Calculated properties

Crystal; Symmetry; System; Functional; Remark; Theoretical band gap Eg [eV]; observed
WNb5; C2/m; -; LDA (VWN); -; 0.00; -
AgCuOTe; P4/nmm, tetragonal; -; HSE06; -; 0.00; -
ordered Cd₀.₅Zn₀.₅Se₀.₅S₀.₅; P3m1, trigonal; -; r2SCAN; -; 1.15; Cd0.5Zn0.5Se0.5S0.5 (wurtzite, P63mc): band gap 2.43 eV (film, 300 K, optical transmission)
antimony oxysulfide; C2/m, monoclinic; -; HSE06; -; 1.91; -
rock-salt magnesium polonide; -; -; HSE06; without spin-orbit coupling; 0.47; -
Ga₂La₁₃; P-1, triclinic; -; r2SCAN; -; 0.00; -
LiNbO3-type zinc metagermanate; -; -; HSE06; -; 3.71; -
SbB31N32; Imm2; -; HSE06+D3; -; 1.58; -
BaCd4La; F-43m; -; HSE12; -; 0.00; -
CaZnP; C2/m; -; r2SCAN; -; 0.96; -
CLu₃Mg; Pm-3m, cubic; -; PBEsol; -; 0.00; -
AgCrRb₂S₄; Fddd, orthorhombic; -; HSE06; -; 1.29; -
ordered BiSbSe₀.₅Te₂.₅; Cm, monoclinic; [100], [010] shear strain component = +4.5%; HSE06@PBE; -; 0.46; -
Ba3La; P-6m2; -; HISS; -; 0.00; -
Pb₃Se₅Zn₂; R3m, rhombohedral; biaxially strained by +2% in the (0001) plane, cell otherwise fixed; DD-RSH-CAM; -; 1.40; -
BaMn2O(PO4)2; C2; -; HSE06; -; 3.33; -